Atomic electron affinity
- cobalt (Co): 0.66 eV
- iodine (I): 3.06 eV
- lanthanum (La): 0.56 eV
- terbium (Tb): 0.13 eV